DFT results

Measurements on Ba3GeO (Pnma) find an optical gap of 0.58 eV (at an unstated temperature, by diffuse reflectance, on a polycrystal). HSE06 predicts that Ba3GeO (Pnma) has a calculated direct band gap of 0.718 eV.
Experiment gives Ag2TiO3 (C2/c) a volume of 13.18 Å³/atom (diffraction). r²SCAN+U predicts that Ag2TiO3 (P6_3cm, no. 185) has an atomic volume of 13 A^3/atom.
As measured, unstrained IrMn (P4/mmm) has a = 2.726, c = 3.643 Å (diffraction). PBEsol predicts that IrMn (P4/mmm, no. 123) (biaxially strained by +1.5% in the (001) plane) has a unit cell dimension a of 2.700 Å, a unit-cell parameter c of 3.534 Å, a density ρ of 15.93 g/cm3, a nearest-neighbor distance averaged over all atoms of 2.602 Å, a shortest center-to-vertex distance in the Mn coordination polyhedron of 2.602 Å and a longest Mn–X distance (X = first-shell neighbor) of 2.700 Å.
r²SCAN+U predicts that Mg5MnV2O8 (Pm, no. 6) has a largest site-resolved magnetic moment of 4.20 μ_B, a net magnetization of 0.00 T and an energetic preference for ferromagnetism over the lowest-lying alternative ordering of -159 meV per magnetic atom.
r²SCAN+rVV10 gives KScTeSe (R3m, no. 160) (at a temperature of 300 K) a cubic-to-harmonic force ratio in percent at classical thermal displacements of 21, a percent 4-phonon contribution to τ⁻¹ of heat-carrying phonons of 8 and a percentage of lattice thermal conductivity from wave-like tunnelling of 3.
r²SCAN+rVV10 predicts that KLiAgI3 (P2_1/m, no. 11) has a formation enthalpy of -1.1 eV/atom.
r²SCAN+rVV10 gives LiTlTiTe3 (P2_1/m, no. 11) a distance to the convex hull of 49 meV atom⁻¹, an E_coh of 3.48 eV/atom, a density ρ of 6.34 g/cm3 and a formation enthalpy with spin-orbit coupling of -0.720 eV/atom.
r²SCAN, against HSE06's band edges predicts that a F(i) center in AlSiAsO6 (P4_2nm, no. 102) has an E_C − E_D of 2.38 eV, a defect acceptor level above the valence band edge of 2.35 eV and a trap depth of the deepest defect level, relative to the nearest band edge of 2.35 eV.
r²SCAN predicts that Fe2Ni9Ga (P4/mmm) has a real dielectric function ε_1(633 nm) of -15 and an imaginary dielectric function ε_2(633 nm) of 31.
r²SCAN+rVV10 predicts that Ca2Al(OH)6Br·2H2O (P-1, no. 2) has an electric field gradient (EFG) V_zz at calcium nuclei of 0.58 ×10²¹ V/m², a quadrupole asymmetry parameter for calcium of 0.48, a magnitude of the Ca quadrupole coupling constant of 0.577 MHz, a highest ν_NQR(Ca) of 0.121 MHz, an electric field gradient (EFG) V_zz at aluminum nuclei of 0.14 ×10²¹ V/m² and a quadrupole asymmetry parameter for aluminum of 0.75.
r²SCAN+rVV10 gives a neutral V(Ga) center in beta-GaS (P6_3/mmc, no. 194) (under gallium-rich conditions) an energy of formation with atoms fixed at their unrelaxed positions of 4.47 eV.
HSE06 gives a neutral Ba(i) center in Ba5SnS6 (C2/m, no. 12) (36-atom cell, chemical potentials of the pure elements) a formation enthalpy of -0.3 eV.
r²SCAN gives ScHf4N5 (I4/m, no. 87) a density of states at the Fermi level with spin-orbit coupling of 0.28 per eV per atom and a SOC-corrected cohesive energy of 7.18 eV/atom.
r²SCAN+DMFT at 600 K with a fixed double counting, paramagnetic predicts that Fe5Ni2 (R-3m, no. 166) (double counting: fixed, kelvin: 600) has a band gap of the paramagnetic state from DMFT of 0.0 eV, a largest long-lived local moment along one axis in paramagnetic DMFT of 2.26 μ_B and a largest unscreened (instantaneous) local moment along one axis within DMFT of 2.59 μ_B.
r²SCAN predicts that Ba2CdSi2O7 (P-42_1m, no. 113) has an electric field gradient (EFG) V_zz at silicon nuclei of 3.39 ×10²¹ V/m² and a quadrupole asymmetry parameter for silicon of 0.89.
HSE06 gives BiIn3S4 (Cc, no. 9) a calculated minimum vertical gap between the valence and conduction bands of 1.20 eV, a calculated SOC-corrected band gap of 1.05 eV and a calculated minimum direct band gap with spin-orbit coupling of 1.07 eV.
HSE06+D3 predicts that monoclinic benzene (C6H6) (biaxially strained by +1.5% in the (001) plane) has a conduction-band effective mass of 1.40 m₀.
r²SCAN gives Au4InSb (Cm, no. 8) an atomic volume of 22 A^3/atom.
HSE06 + spin-orbit coupling gives In2TeSe (P-6m2, no. 187) an undoped electrical conductivity over relaxation time along the a axis at 300 K of 6.6e-06 ×10¹⁸ per Ω m s, an undoped electrical conductivity over relaxation time along the a axis at 600 K of 0.0058 ×10¹⁸ per Ω m s, an undoped electrical conductivity over relaxation time along the a axis at 900 K of 0.072 ×10¹⁸ per Ω m s, an intrinsic c-axis conductivity per unit relaxation time (σ_c/τ) at T = 300 K of 1.7e-05 ×10¹⁸ per Ω m s, an intrinsic c-axis conductivity per unit relaxation time (σ_c/τ) at T = 600 K of 0.013 ×10¹⁸ per Ω m s and an intrinsic c-axis conductivity per unit relaxation time (σ_c/τ) at T = 900 K of 0.14 ×10¹⁸ per Ω m s.
r²SCAN+rVV10 predicts that Ca3TeS2 (P-3m1, no. 164) (at a temperature of 600 K) has a median phonon MFP for thermal transport of 11 nm, a median speed of heat-carrying phonons of 2.4 km s⁻¹ and a median lifetime of heat-carrying phonons of 4.7 ps.
r²SCAN+rVV10 predicts that CH2N6O2 (P-1, no. 2) has a mean atoms-in-molecules (AIM) charge on C of 1.72 e, a mean atoms-in-molecules (AIM) charge on H of 0.52 e, a mean atoms-in-molecules (AIM) charge on O of -0.53 e and a mean atoms-in-molecules (AIM) charge on N of -0.28 e.
MS-PBEl predicts that a neutral V(Sb) center in Rb5AgSb2 (R-3m, no. 166) (32-atom cell, chemical potentials of the pure elements) (remark: doubtful: it includes the strain energy of another functional's geometry) has a formation enthalpy of 3.1 eV.
r²SCAN predicts that Nb4AuC2 (Cmcm, no. 63) has a density of states at the Fermi level of 0.41 per eV per atom.
r²SCAN predicts that ScRhAgAu (Pmmm, no. 47) has a modulus of rigidity of 63.7 GPa, a modulus of elasticity of 167 GPa, a Poisson ratio of 0.31, a density ρ of 11.4 g/cm3, a bulk modulus −V(∂P/∂V) of 150 GPa and an elastic anisotropy (universal index) of 0.32.